## beta-BiFeO3
PBEsol+DMFT results
remark: not the ground state
largest persistent d-electron local moment in the paramagnet: 4.697 μ_B
largest instantaneous d-shell magnetic moment: 4.725 μ_B

## InAt in Cmcm, no. 63
r²SCAN+rVV10 results
calculated minimum direct band gap: 0.94 eV
bandgap calculated with spin–orbit coupling (SOC): 0.57 eV
calculated minimum direct band gap with spin-orbit coupling: 0.57 eV

## FeCoAl12 in Amm2
r²SCAN results
C_abs/V of a small sphere in water (400–700 nm): 7.6 μm²/μm³
C_abs/V of a small sphere in water (700–1350 nm): 2.6 μm²/μm³

## LiHfO(PO4) in C2/c
r²SCAN results
energy offset between the first and second valence bands: 0.12 eV

## BaLa2PdO5 in P4/mbm, no. 127, magnesium-for-lanthanum substitution, at the chemical potential limit most favorable to the defect
r²SCAN with HSE06 band edges results
remark: further charges may be stable
defect formation energy of the 0 charge state for E_F at the valence band edge: 2.32 eV
defect formation energy of the -1 charge state for E_F at the valence band edge: 2.99 eV

## double perovskite Cs2NaTbCl6
HSE results
remark: 4f levels left out
calculated band gap E_g: 6.55 eV
observed: Cs2NaTbCl6 (Fm-3m): optical gap 5.08 eV (nanostructure, UV-vis absorption)

## Mg4P6N12S in I-43m, electrons
HSE06 with spin–orbit coupling results
Seebeck coefficient S at T = 600 K and doping concentration 1e+18 cm⁻³: -496 uV/K
Seebeck coefficient S at T = 600 K and doping concentration 1e+19 cm⁻³: -300 uV/K
Seebeck coefficient S at T = 600 K and doping concentration 1e+20 cm⁻³: -127 uV/K

## rock-salt MgO, fluorine–hydrogen complex (F_O–H_i)
HSE results
transition level (+2/0) above E_v: 3.70 eV
transition level (+2/0) below E_c: 2.84 eV